## D03-ordered Fe3Co
GGA-PBE results
highest magnetic moment on any atom: 2.65 Bohr magnetons
Js: 2.35 T
absolute spin polarisation at the Fermi level: 18 %
energy by which FM order is favored over the best competing order: 227 meV per magnetic atom
observed: Fe3Co (phase not stated): saturation magnetisation 2.504 T (298 K)

## Co2Mn3O8 (Pmn21)
r²SCAN+U results
highest magnetic moment on any atom: 2.58 Bohr magnetons
Js: 0.27 T
energy by which FM order is favored over the best competing order: -43 meV per magnetic atom

## Ti3Rh (Fm-3m)
GGA-PBE results
highest magnetic moment on any atom: 0.99 Bohr magnetons
Js: 0.00 T
absolute spin polarisation at the Fermi level: 0.0 %
energy by which FM order is favored over the best competing order: -42 meV per magnetic atom

## KFeF3 (Cmmm, No. 65)
r²SCAN+U results
highest magnetic moment on any atom: 3.46 Bohr magnetons
Js: 0.00 T
energy by which FM order is favored over the best competing order: -43 meV per magnetic atom
observed: KFeF3 (Pm-3m): ordered moment 4.42 μB (for Fe)

## MgSc2Cl6 (Fdd2, No. 43)
r²SCAN results
highest magnetic moment on any atom: 0.64 Bohr magnetons
Js: 0.00 T
energy by which FM order is favored over the best competing order: -4 meV per magnetic atom

## Na2CrCl4 (C2/c, No. 15)
r²SCAN+U results
highest magnetic moment on any atom: 3.37 Bohr magnetons
Js: 0.00 T
energy by which FM order is favored over the best competing order: -36.9 meV per magnetic atom

## NaFe3N (P4mm, No. 99)
r²SCAN results
highest magnetic moment on any atom: 2.68 Bohr magnetons
Js: 0.00 T
absolute spin polarisation at the Fermi level: 0.0 %
energy by which FM order is favored over the best competing order: -15 meV per magnetic atom

## LiNbVF6 (P42nm, No. 102)
r²SCAN results
highest magnetic moment on any atom: 1.92 Bohr magnetons
Js: 0.00 T
energy by which FM order is favored over the best competing order: -53 meV per magnetic atom

## Zn2V3F13 (R-3m, No. 166)
r²SCAN+U results
remark: the magnetic order is undecided
highest magnetic moment on any atom: 1.54 Bohr magnetons
Js: 0.16 T
energy by which FM order is favored over the best competing order: 0.0 meV per magnetic atom

## Zn2MnO4 (Imma, No. 74)
GGA-PBE results
highest magnetic moment on any atom: 2.43 Bohr magnetons
Js: 0.00 T
energy by which FM order is favored over the best competing order: -13 meV per magnetic atom

## TiFe5Si2 (I41/amd, No. 141)
GGA-PBE results
highest magnetic moment on any atom: 2.60 Bohr magnetons
Js: 0.52 T
absolute spin polarisation at the Fermi level: 90 %
energy by which FM order is favored over the best competing order: 211 meV per magnetic atom

## MoFeP2 (P63/mmc, No. 194)
r²SCAN results
highest magnetic moment on any atom: 1.81 Bohr magnetons
Js: 0.00 T
absolute spin polarisation at the Fermi level: 0.0 %
energy by which FM order is favored over the best competing order: -10 meV per magnetic atom

## VIrGe (Pnma, No. 62)
r²SCAN results
highest magnetic moment on any atom: 1.92 Bohr magnetons
Js: 0.00 T
absolute spin polarisation at the Fermi level: 0.0 %
energy by which FM order is favored over the best competing order: -105 meV per magnetic atom

## La2Fe2Si2N (C2/m, No. 12)
r²SCAN results
highest magnetic moment on any atom: 2.04 Bohr magnetons
Js: 0.00 T
absolute spin polarisation at the Fermi level: 0.0 %
energy by which FM order is favored over the best competing order: -199 meV per magnetic atom

## Fe2CoB (Pna21)
GGA-PBE results
highest magnetic moment on any atom: 2.30 Bohr magnetons
Js: 1.65 T
absolute spin polarisation at the Fermi level: 27 %
energy by which FM order is favored over the best competing order: 116 meV per magnetic atom

## RbNiWCl6 (P3m1, No. 156)
r²SCAN+U+rVV10 results
highest magnetic moment on any atom: 1.90 Bohr magnetons
Js: 0.00 T
energy by which FM order is favored over the best competing order: -6 meV per magnetic atom

## α-MnMoO4 (C2/m)
r²SCAN+U results
highest magnetic moment on any atom: 4.16 Bohr magnetons
Js: 0.00 T
energy by which FM order is favored over the best competing order: -4 meV per magnetic atom

## VWRh6B2 (Fm-3m, No. 225)
r²SCAN results
highest magnetic moment on any atom: 2.15 Bohr magnetons
Js: 0.27 T
absolute spin polarisation at the Fermi level: 81 %
energy by which FM order is favored over the best competing order: 46 meV per magnetic atom

## Y12Pd2In3 (I4/mmm, No. 139)
r²SCAN results
highest magnetic moment on any atom: 0.09 Bohr magnetons
Js: 0.04 T
absolute spin polarisation at the Fermi level: 25 %
energy by which FM order is favored over the best competing order: 3 meV per magnetic atom

## Cs2Np3O11 (P4mm, No. 99)
r²SCAN results
highest magnetic moment on any atom: 0.98 Bohr magnetons
Js: 0.00 T
energy by which FM order is favored over the best competing order: -21 meV per magnetic atom

## GaCrF6 (R-3, No. 148)
r²SCAN results
highest magnetic moment on any atom: 2.40 Bohr magnetons
Js: 0.38 T
energy by which FM order is favored over the best competing order: 1 meV per magnetic atom

## Fe2AsF3 (I-4m2, No. 119)
r²SCAN+U results
highest magnetic moment on any atom: 3.60 Bohr magnetons
Js: 0.00 T
energy by which FM order is favored over the best competing order: -270 meV per magnetic atom

## vuorelainenite (MnV2O4)
GGA-PBE results
highest magnetic moment on any atom: 3.70 Bohr magnetons
Js: 0.15 T
absolute spin polarisation at the Fermi level: 99 %
energy by which FM order is favored over the best competing order: -106 meV per magnetic atom
observed: ordered moment 4.2 μB (for Mn, roughly, at 5 K, by neutron diffraction, on a powder), saturation moment per atom 0.293 μB (spinel)

## B2 MnNi (Pm-3m)
r²SCAN results
highest magnetic moment on any atom: 3.78 Bohr magnetons
Js: 2.25 T
absolute spin polarisation at the Fermi level: 40 %
energy by which FM order is favored over the best competing order: 139 meV per magnetic atom

## BaEuSi4 (I-4m2, No. 119)
r²SCAN results
highest magnetic moment on any atom: 6.77 Bohr magnetons
Js: 0.00 T
absolute spin polarisation at the Fermi level: 0.0 %
energy by which FM order is favored over the best competing order: -9.5 meV per magnetic atom

## Na-ordered P2-NaCo2O4 (Pmmn, No. 59)
r²SCAN+rVV10 results
remark: the magnetic order is undecided
highest magnetic moment on any atom: 0.43 Bohr magnetons
Js: 0.00 T
absolute spin polarisation at the Fermi level: 0.0 %
energy by which FM order is favored over the best competing order: -1 meV per magnetic atom
observed: Na0.5CoO2 (alloy, Pmmn): ordered moment 0.34 μB (for Co, Co1 site (larger moment), low temperature, neutron diffraction)

## Ti5Cl4 (P3m1, No. 156)
r²SCAN+D4 results
highest magnetic moment on any atom: 0.22 Bohr magnetons
Js: 0.02 T
absolute spin polarisation at the Fermi level: 23 %
energy by which FM order is favored over the best competing order: 0.0 meV per magnetic atom

## Sr3CrO5 (I4cm, No. 108)
r²SCAN+U results
remark: the magnetic order is undecided
highest magnetic moment on any atom: 1.48 Bohr magnetons
Js: 0.00 T
energy by which FM order is favored over the best competing order: 0.0 meV per magnetic atom

## Ti2Fe2NiSi (Ama2, No. 40)
r²SCAN results
highest magnetic moment on any atom: 2.20 Bohr magnetons
Js: 0.36 T
absolute spin polarisation at the Fermi level: 44 %
energy by which FM order is favored over the best competing order: 10.1 meV per magnetic atom

## RbMnBr3 (Cmcm)
r²SCAN+U results
highest magnetic moment on any atom: 4.58 Bohr magnetons
Js: 0.00 T
energy by which FM order is favored over the best competing order: -8.2 meV per magnetic atom
observed: RbMnBr3 (CsNiCl3 type, P63/mmc): ordered moment 3.6 μB (for Mn, extrapolated to 0 K, neutron diffraction)

## Ca2TiReO6 (P21/m)
r²SCAN results
highest magnetic moment on any atom: 1.16 Bohr magnetons
Js: 0.00 T
energy by which FM order is favored over the best competing order: -253 meV per magnetic atom

## PuV2O7 (Cmc21, No. 36)
r²SCAN results
remark: the magnetic order is undecided
highest magnetic moment on any atom: 3.56 Bohr magnetons
Js: 0.39 T
energy by which FM order is favored over the best competing order: 0.0 meV per magnetic atom